Calculated properties

CuAlTe2 (space group I-42d) by SCAN => a-axis lattice constant 6.016 angstrom, unit-cell parameter c 11.961 angstrom [measured: a = 5.967, c = 11.8 Å]
CsRb$_{2}$ReO$_{4}$ (space group I$\bar{4}$, tetragonal), biaxial ε$_{∥}$ = +0.8%, (001) plane by DFT (r2SCAN) => a-axis lattice constant 6.592 angstrom, unit-cell parameter c 8.154 angstrom, density 5.193 g/cm^3, mean nearest-neighbor separation 2.229 angstrom, minimum first-shell coordination distance d$_{min}$ of Re 1.821 angstrom, d$_{max}$ from Re to its first coordination shell 1.821 angstrom
Mo$_{3}$S$_{4}$Se$_{2}$ (space group Cm, monoclinic) by HSE06+D3 => a-axis lattice constant 15.64 angstrom, cell parameter along the b axis 3.178 angstrom, unit-cell parameter c 7.314 angstrom, density 5.739 g/cm^3, mean nearest-neighbor separation 2.408 angstrom, ∠(a, c) of the conventional cell 114.0 degrees
Ga4NP2As (space group I-42m) by DFT (r2SCAN) => a-axis lattice constant 5.281 angstrom, unit-cell parameter c 10.39 angstrom, density 4.925 g/cm^3, mean nearest-neighbor separation 2.143 angstrom, average distance from P to its 4 nearest neighbors 2.343 angstrom
NbCo$_{2}$ (space group P6$_{3}$/mmc, hexagonal), biaxial ε$_{∥}$ = +1.6%, (0001) plane by DFT-PBEsol => a-axis lattice constant 4.787 angstrom, unit-cell parameter c 7.560 angstrom, density 9.331 g/cm^3, mean nearest-neighbor separation 2.480 angstrom, minimum first-shell coordination distance d$_{min}$ of Co 2.353 angstrom, d$_{max}$ from Co to its first coordination shell 2.429 angstrom
SnZnS$_{2}$ (space group R3m, rhombohedral) by rev-vdW-DF2 => a-axis lattice constant 3.829 angstrom, unit-cell parameter c 23.29 angstrom, density 4.183 g/cm^3, mean nearest-neighbor separation 2.437 angstrom
BN (space group F-43m), In substituting for B, 1 in 27 by DFT (r2SCAN) => a-axis lattice constant 3.676 angstrom, ⟨d⟩ from the doped site to its 4 NNs 1.910 angstrom, lattice volume change on a per-atom basis 5.306 %
PdAg3 (space group P63/mmc) by DFT (r2SCAN) => a-axis lattice constant 5.730 angstrom, unit-cell parameter c 4.690 angstrom, density 10.71 g/cm^3, mean nearest-neighbor separation 2.849 angstrom